First-principles data

Within HSE06, ordered CdTe0.25Se0.25S0.5 (I-42m, tetragonal) is found to have a computed least direct gap of 1.59 eV and a computed band gap with spin-orbit coupling of 1.43 eV. Within HSE06 with spin–orbit coupling, CB electrons in BiTa2O6F (Imma, orthorhombic) is found to have a highest power factor over relaxation time (300 K) of 5.9 ×10¹⁰ W/(m K² s), a highest power factor over relaxation time (600 K) of 15 ×10¹⁰ W/(m K² s) and a highest power factor over relaxation time (900 K) of 25 ×10¹⁰ W/(m K² s). Measurements on N2 (Pa-3) find an optical gap of 8.5 eV (film, 6 K, VUV absorption). N (C2221) (at 1.5 GPa) was studied in LDA, where its computed smallest direct gap equals 6.766 eV. PdSe2O5 (C2/c) was studied in r²SCAN+rVV10, where its electron mass (along c) equals 1.5 m_e and its electron mass (along b) equals 1.6 m_e. BaPbLa2Ni2Ru2O12 (R3) was studied in r2SCAN, where its formation energy equals -2.07 eV per atom. Within r2SCAN, the La-Cu compound La5Cu6 (Cmmm, orthorhombic) is found to have a shear modulus of 11.2 GPa, a Young's modulus of 31.3 GPa, a Poisson ratio of 0.40, a density of 6.79 g/cm³, a hydrostatic bulk modulus of 49.7 GPa and a universal anisotropy index of 0.79. Within r2SCAN, the Y-Sc-Al compound YSc4Al2 (R-3m, rhombohedral) is found to have a colour CIELAB (L*) of 79, a colour CIELAB (a*) of -2, a colour CIELAB (b*) of 2 and a colour CIELAB (C*) of 3. the Ba-Pd compound Ba3Pd (Imm2, orthorhombic) was studied in r²SCAN+rVV10, where its cohesive energy equals 3.02 eV/atom and its density equals 4.53 g/cm³. Within r²SCAN with spin–orbit coupling, electrons in Tl2CdGeTe4 (I-42m) (remark: The undoped crystal's own electrons and holes change the coefficient by 10 μV/K or more up to 10¹⁸ per cm³ at 600 K and up to 10¹⁹ at 900 K, and the second set's often at heavier doping and lower temperature too. Those values hang on the gap, and on giving electrons and holes the same relaxation time. r2SCAN usually makes a gap too narrow. HSE06 gives these bands a gap of 0.59 eV) is found to have a Seebeck coefficient at 300 K (doping 1e+18 per cm³) of -472 μV/K, a Seebeck coefficient at 300 K (doping 1e+19 per cm³) of -279 μV/K, a Seebeck coefficient at 300 K (doping 1e+20 per cm³) of -120 μV/K and a Seebeck coefficient at 300 K (doping 1e+21 per cm³) of -35 μV/K. Fe5Co2Pt (R3m) was studied in MVS, where its density of states within about 0.2 eV of the Fermi level equals 0.649 states/eV per atom, its spin polarisation near the Fermi level equals -60.49 % and its largest spin moment on one atom equals 3.003 μB. Within r²SCAN+rVV10, Hf3ZnO (Cmcm) is found to have a formation energy of -1.26 eV per atom. Within r2SCAN, ordered Ba0.5Sr0.5Zn (P4/mmm, tetragonal) is found to have an absorption of a small sphere in water (400 to 700 nm) of 37 μm²/μm³ and an absorption of a small sphere in water (700 to 1350 nm) of 6.4 μm²/μm³.